Simulation summary

crystal	symmetry	system	experiment	method	remark	result
Rh2RuAl4	#160	(0001) biaxial strain, ε = +2%	-	DFT-r2SCAN	-	ΔE vs. the undeformed cell 10.91 meV per atom; mean in-plane normal stress in the tension-positive convention 5.824 GPa
tetragonal Ga2AsP(112) [zincblende (110)]/cubic gallium antimonide (110) heterostructure	-	-	-	r2SCAN+rVV10 with HSE06 band edges	-	ΔEv (Ga2AsP relative to GaSb) -0.415 eV; ΔEc (Ga2AsP relative to GaSb) 0.730 eV
Y6BiP2Te3	#12	-	-	r2SCAN+rVV10	-	number of electrons in occupied 4d states per Y atom 2.1; number of electrons in occupied 6s states per Bi atom 1.6; barycentre of the filled part of the Bi 6s band referenced to the Fermi energy -11.37 eV; number of electrons in occupied 6p states per Bi atom 3.8; barycentre of the filled part of the Bi 6p band referenced to the Fermi energy -2.72 eV; number of electrons in occupied 3p states per P atom 4.0
SrS2O7	#2	-	-	DFT-r2SCAN	-	⟨q_Bader⟩(Sr) 1.76 e; ⟨q_Bader⟩(S) 4.02 e; ⟨q_Bader⟩(O) -1.40 e
wesselsite (SrCuSi4O10)	-	Sr vacancy hopping, ion charge: 2, path: the easiest	-	r2SCAN on a learned potential's paths	-	migration energy ΔEm 2.71 eV
polar orthorhombic hafnia-type zirconia(210) with a lead(111) overlayer	-	-	-	r2SCAN+rVV10	-	interface spacing 2.40 Å
CoSn4	Ccce	-	-	DFT-HSE06	-	average volume per atom 22 Å^3/atom
IrZn3	Pmmn	-	-	DFT-r2SCAN	-	spectral extent of optical hyperbolicity 0.00 eV; mean interband ε″ (800–2500 nm) 32
MgCd4SeTe4	Imm2	-	-	DFT-PBEsol	-	lowest Γ-point phonon frequency excluding acoustic modes (imaginary reported as negative) 28.24 cm-1
Rb2SrThS4	#10	point defect Sr(Th)	-	r2SCAN+rVV10 with HSE06 band edges	further charges may be stable	(-1/-2) CTL above the VBM 1.27 eV; (-1/-2) CTL below the CBM 1.94 eV
Ba2CaPt4Ga3	#115	-	-	DFT-r2SCAN	-	reflectance dip wavelength 420 nm; minimum reflectance of the dip 37 %
FrEuF3	#221	-	-	DFT-r2SCAN	-	colour parameter L* 37; CIELAB a* -5; CIELAB b* (+ yellow, − blue) 22; chroma in the CIE L*a*b* colour space 22
Ca2MnSe3	#63	spins antiparallel between neighbouring (001) planes	-	DFT-PBEsol	-	net magnetic moment μ 0.0 μB per atom
Sr2OsO5(OH)	#1	-	-	r2SCAN shifted to the HSE06 gap	-	calculated offset of the absorption onset above the band gap 0.05 eV; E_onset (direct absorption, α = 10/μm) 2.41 eV; direct optical absorption coefficient α at λ = 589 nm 2.0 per μm; limiting efficiency of a 0.5-micrometre-thick solar cell based on the direct absorption spectrum 20.5 %
Al7P4As3	#146	-	-	vdW-DF2	-	average volume per atom 23 Å^3/atom
InCl	#63	-	-	r2SCAN+rVV10 shifted to the HSE06 gap	-	calculated offset of the absorption onset above the band gap 0.40 eV; E_onset (direct absorption, α = 10/μm) 2.69 eV; direct optical absorption coefficient α at λ = 589 nm 1.1 per μm; limiting efficiency of a 0.5-micrometre-thick solar cell based on the direct absorption spectrum 20.5 %
Bi2Te2Se/tin disulfide heterobilayer	-	-	-	HSE06 with r2SCAN's spin-orbit shift	-	calculated band gap of SnS2 2.46 eV
La3Ni2Si4	#12	-	-	DFT-r2SCAN	-	unscreened Drude plasma energy 2.62 eV; minimum unscreened ħω_p over polarizations 1.85 eV; lowest-energy plasmon 14.03 eV; solar absorptance of an opaque sample 51 %; light transmittance τv of a 10 nm layer 33 %; spectral extent of optical hyperbolicity 0.00 eV
La2RhPt3P4	P-4m2	-	-	DFT-r2SCAN	-	Vzz(La) -2.07 ×10²¹ V/m²; EFG asymmetry parameter η at the La site 0.13; unsigned quadrupole coupling constant (QCC) of La 10.3 MHz; highest-frequency La NQR line 2.21 MHz; Vzz(Rh) -4.29 ×10²¹ V/m²; EFG asymmetry parameter η at the Rh site 0.01
Ta5Nb4Ir	#123	-	-	DFT-r2SCAN	-	ε2^inter(3 eV) 15; ε2^inter(5 eV) 18
CaCu2O3	#59	(001) biaxial strain, ε = +1%	-	PBEsol+DMFT	-	calculated bandgap energy 1.8 eV
SnAs3	#166	-	-	DFT-r2SCAN	-	D_calc 5.84 g/cc; ΔE vs. competing phases 0 meV per atom; cohesion energy 3.01 eV atom⁻¹; density of states at the Fermi level 0.22 per eV per atom
ZnIn2Te2S2	#5	-	-	r2SCAN+rVV10	-	Vzz(S) -9.62 ×10²¹ V/m²; EFG asymmetry parameter η at the S site 0.27; unsigned quadrupole coupling constant (QCC) of S 16.1 MHz; highest-frequency S NQR line 8.17 MHz
Ga5P3Sb2	#119	-	-	DFT-PBEsol	-	average volume per atom 23 Å^3/atom
K2NiF4-type Ca2GeO4	I4/mmm	interstitial Ge	-	r2SCAN with HSE06 band edges	-	free-to-bound emission linewidth at 300 K (hole capture in charge state -1) 0.70 eV
MnThSe3	#63	-	-	r2SCAN and PBEsol+U	-	highest polar LO phonon frequency 256 cm-1
Ge4Se3S	P-1	-	-	r2SCAN+rVV10	-	rigidity modulus 21 GPa; elastic modulus (E) 51 GPa
Ca5In2P6	Pbam	-	-	DFT-r2SCAN	without LO-TO splitting	highest-frequency Γ mode without LO–TO splitting 401 cm-1
Ba2MgSeO6	#225	-	-	diffusion Monte Carlo on cohesion (with LDA's fixed nodes)	-	DMC cohesive energy 4.66 eV atom⁻¹
K2NaIrH6	Fm-3m	+1.6% biaxial strain in the (110) plane	-	DFT (LDA)	-	average volume per atom 12 Å^3/atom
C4H12I4N2	#2	pressure: 4 GPa	-	DFT-r2SCAN	-	static k value 10
BaSnS2	Pm	-	BaSnS2 (P21/c): volume 28.57 Å³/atom (diffraction)	DFT-PBEsol	-	average volume per atom 27 Å^3/atom